Experiment gives Zn2MgLa (phase not stated) a Sommerfeld coefficient of 5.4 mJ/(mol K²) (polycrystal, specific heat). We ran r2SCAN on hexagonal Zn2MgLa (P63/mmc) and found that its E_hull is 0.0 meV/atom, its cohesive energy Ec is 2.49 eV per atom, its density of states at the Fermi level is 0.37 per eV per atom, its band value of the electronic specific heat coefficient is 3.48 mJ/(mol K²) and its density is 5.43 g/cm^3.
In experiments on USi3 (Pm-3m), the Sommerfeld coefficient is 14 mJ/(mol K²), the density is 8.12 g/cm³ (X-ray) and the formation enthalpy is -0.343 eV/atom (298 K). We ran r2SCAN on USi3 (Pm-3m) and found that its E_hull is 13 meV/atom, its density of states at the Fermi level is 0.46 per eV per atom, its band value of the electronic specific heat coefficient is 4.28 mJ/(mol K²), its density is 8.20 g/cm^3 and its E_form (SOC) is -0.335 eV per atom.
We ran r2SCAN on orthorhombic ordered ScSe0.75S0.25 (Cmmm) and found that its E_hull is 36 meV/atom, its cohesive energy Ec is 5.22 eV per atom, its density of states at the Fermi level is 0.50 per eV per atom, its band value of the electronic specific heat coefficient is 2.36 mJ/(mol K²) and its density is 4.72 g/cm^3.
We ran r2SCAN on orthorhombic Ga5Au2Ba (Immm) and found that its E_hull is 52 meV/atom, its cohesive energy Ec is 3.29 eV per atom, its density of states at the Fermi level is 0.30 per eV per atom, its band value of the electronic specific heat coefficient is 5.68 mJ/(mol K²), its density is 8.77 g/cm^3 and its E_form (SOC) is -0.417 eV per atom.
When hexagonal Ti3AuN2 (P63/mmc) is calculated with r2SCAN, the E_hull is 45 meV/atom, the cohesive energy Ec is 5.96 eV per atom, the density of states at the Fermi level is 0.64 per eV per atom, the band value of the electronic specific heat coefficient is 9.00 mJ/(mol K²), the density is 8.44 g/cm^3 and the E_form (SOC) is -1.460 eV per atom.
We ran r2SCAN on tetragonal Ag5SF4 (I4/m) and found that its E_hull is 4 meV/atom, its cohesive energy Ec is 3.06 eV per atom, its density of states at the Fermi level is 0.48 per eV per atom, its band value of the electronic specific heat coefficient is 11.2 mJ/(mol K²) and its density is 7.08 g/cm^3.
We ran r2SCAN on trigonal SnNbTiC (P-3m1) and found that its E_hull is 6 meV/atom, its cohesive energy Ec is 6.14 eV per atom, its density of states at the Fermi level is 0.45 per eV per atom, its band value of the electronic specific heat coefficient is 4.20 mJ/(mol K²), its density is 7.32 g/cm^3 and its E_form (SOC) is -0.639 eV per atom.
We ran r2SCAN on Pd2Pt3B2 (C2/m) and found that its E_hull is 63 meV/atom, its cohesive energy Ec is 5.59 eV per atom, its density of states at the Fermi level is 0.35 per eV per atom, its band value of the electronic specific heat coefficient is 5.74 mJ/(mol K²), its density is 14.95 g/cm^3 and its E_form (SOC) is -0.193 eV per atom.